Simulation summary

[r2SCAN] Sm3Ir2Si2 [Cmcm]: resistivity times mean free path along worst axis = 54.4 ×10⁻¹⁶ Ω m²
[r2SCAN] Cu2Au8Al3 [Cmmm]: electrons per atom (filled shells, Cu 3d) = 9.8, band centre from the Fermi level (filled shells, Cu 3d) = -2.59 eV, electrons per atom (filled shells, Au 5d) = 9.7, band centre from the Fermi level (filled shells, Au 5d) = -5.06 eV, electrons per atom (filled shells, Al 3p) = 2.4, band centre from the Fermi level (filled shells, Al 3p) = -4.77 eV
[r²SCAN+rVV10 with HSE06 band edges] C16H13ClO2S [P-1], Cl vacancy, in equilibrium with the phases into which the crystal would decompose (remark: further charges may be stable): formation energy with Fermi level at valence band top (charge 0) = 1.88 eV, formation energy with Fermi level at valence band top (charge -1) = 5.05 eV
[r²SCAN+U] Sr3NiPtO6 [R-3c], 300 K: lattice thermal conductivity within one 100 nm grain (a) = 2.2 W/(m K), lattice thermal conductivity within one 100 nm grain (b) = 2.2 W/(m K), lattice thermal conductivity within one 100 nm grain (c) = 3.0 W/(m K)
[r2SCAN] ordered CoGa0.8Al0.2 [P4/mmm]: shear modulus = 97.3 GPa, Young's modulus = 248 GPa, Poisson ratio = 0.28, density = 8.61 g/cm³, hydrostatic bulk modulus = 184 GPa, universal anisotropy index = 0.79
[r2SCAN] Zr2As2TeS [Imm2]: interband ε2 (0.5 eV) = 38, interband ε2 (0.75 eV) = 22, interband ε2 (1 eV) = 17, interband ε2 (1.25 eV) = 15, interband ε2 (1.5 eV) = 26, interband ε2 (2 eV) = 14
[r²SCAN+rVV10 shifted to the HSE06 gap] K4La3NpTe8 [R-3m]: calculated onset above band gap = 0.18 eV, onset of direct absorption at 10 per μm = 2.73 eV, direct absorption at 589 nm = 1.9 per μm, efficiency of an ideal solar cell 0.5 μm thick by direct absorption = 22.5 %
[PBEsol] TiWVC3 [P3m1], ε_biax = +1% in the (10-10) plane, all other strains zero (remark: without LO-TO splitting): highest zone-center phonon = 670 cm⁻¹
[r2SCAN] CePdSn [Pnma]: interband ε2 (0.5 eV) = 37, interband ε2 (0.75 eV) = 22, interband ε2 (1 eV) = 27, interband ε2 (1.25 eV) = 26, interband ε2 (1.5 eV) = 19, interband ε2 (2 eV) = 17
[r2SCAN] RbZn4As2P [P4/mmm]: field gradient Vzz (Rb) = -1.46 ×10²¹ V/m², field gradient's asymmetry (Rb) = 0.00, quadrupole coupling size (Rb) = 4.71 MHz, highest NQR line (Rb) = 2.36 MHz, field gradient Vzz (Zn) = -4.95 ×10²¹ V/m², field gradient's asymmetry (Zn) = 0.53
[r2SCAN] Sc2Ti2CBi2 [I4/mmm]: plasma frequency = 1.87 eV, rms Fermi velocity = 2.24 ×10⁵ m/s, resistivity times mean free path = 33.8 ×10⁻¹⁶ Ω m², lowest plasma frequency = 1.53 eV, highest plasma frequency = 2.02 eV, resistivity times mean free path along best axis = 29.5 ×10⁻¹⁶ Ω m²
[r2SCAN] Er2(SeO3)3 [P-1]: isochoric specific heat at 298 K = 0.374 J/(g K)
[HSE06] orthorhombic LaFeO3 [Pnma]: formation energy = -2.73 eV per atom; vs experiment: formation enthalpy = -2.801 eV/atom (compiled experimental thermochemistry)
[HSE06] CeNiAs [P6_3/mmc]: volume = 19.8 Å³ per atom
[HSE06 + spin-orbit coupling] antimony(III) selenide [Fdd2], holes: Seebeck coefficient at 300 K (doping 1e+18 per cm³) = 379 μV/K, Seebeck coefficient at 300 K (doping 1e+19 per cm³) = 199 μV/K, Seebeck coefficient at 300 K (doping 1e+20 per cm³) = 96 μV/K, Seebeck coefficient at 300 K (doping 1e+21 per cm³) = 48 μV/K
[r2SCAN] ScRu2Ge [P4/mmm]: absorption of a small sphere in water (400 to 700 nm) = 10 μm²/μm³, absorption of a small sphere in water (700 to 1350 nm) = 8.5 μm²/μm³
[r2SCAN] Cd2Ge2PAs3 [C2]: mean distance from the Cd site to its 4 nearest neighbours = 2.630 Å
[r²SCAN+rVV10] SnSiSe3 [P-31m]: permittivity at 633 nm (ε1) = 11, permittivity at 633 nm (ε2) = 4.9
[r²SCAN+U] Ba4Nb3VO12 [Im-3m]: field gradient Vzz (Ba) = -2.01 ×10²¹ V/m², field gradient's asymmetry (Ba) = 0.00, quadrupole coupling size (Ba) = 11.5 MHz, highest NQR line (Ba) = 5.74 MHz, field gradient Vzz (Nb) = -9.61 ×10²¹ V/m², field gradient's asymmetry (Nb) = 0.00
[r2SCAN] LuAgS2 [I4_1/amd]: field gradient Vzz (S) = 3.93 ×10²¹ V/m², field gradient's asymmetry (S) = 0.15, quadrupole coupling size (S) = 6.59 MHz, highest NQR line (S) = 3.31 MHz
[r2SCAN] BaPdAu [P-6m2]: mean Bader basin volume (Ba) = 26.4 Å³, mean Bader basin volume (Pd) = 26.1 Å³, mean Bader basin volume (Au) = 29.3 Å³
[r2SCAN] Ti4ZnC3 [P63/mmc]: states at the Fermi level = 0.25 per eV per atom
[PBEsol] L12 Ni3Fe [Pm-3m], iron-site zirconium, 1 in every 8 substituted: density of states within about 0.4 eV of the Fermi level = 0.831 states/eV per atom, spin polarisation near the Fermi level = -49.64 %, net spin moment of the cell = 33.4 μB, largest spin moment on one atom = 2.931 μB
[r²SCAN with HSE06 band edges] Ag2PSe3 [P212121], Sb on Se's site, site 4a at 0.08 0.68 0.04, in the growth that favours it most: formation energy with Fermi level at valence band top (charge -1) = 2.12 eV
[r2SCAN] CuSiAsS [R3m]: electronic permittivity = 10.3, ionic permittivity = 1.27, refractive index = 3.21, birefringence = 0.051, reflectance below the gap = 0.276, electronic polarisability = 13.7 Å³ per formula unit
[r2SCAN] Ti5Ni3 [I4/mcm]: permittivity at 633 nm (ε1) = 0.85, permittivity at 633 nm (ε2) = 22
[r²SCAN+rVV10] Sr2InSbP [P2_1/m]: calculated band gap with spin-orbit coupling = 0.00 eV
[r2SCAN] Na2ThGeS4 [P2/m]: electron mass (at 3° from [101]) = 0.71 m_e, electron mass (along b) = 0.85 m_e, electron mass (at 3° from [10−1]) = 6.2 m_e
[r2SCAN] ScCoRh2Ga4 [R-3m]: mean Bader basin volume (Sc) = 11.8 Å³, mean Bader basin volume (Co) = 11.8 Å³, mean Bader basin volume (Rh) = 19.2 Å³, mean Bader basin volume (Ga) = 14.3 Å³
[r2SCAN] PrCd3P3 [P6_3/mmc], 300 K: cubic forces at classical thermal displacements percent of harmonic = 22, four phonon percent of heat carrying phonons scattering = 16, tunnelling percent of conductivity = 6
[r²SCAN+rVV10] C6H26As2Mn3N8S6 [P-1]: electron effective mass = 2.00 electron masses
[r2SCAN] SrNi5Si3 [Cmcm]: absorption of a small sphere in water (400 to 700 nm) = 22 μm²/μm³, absorption of a small sphere in water (700 to 1350 nm) = 5.1 μm²/μm³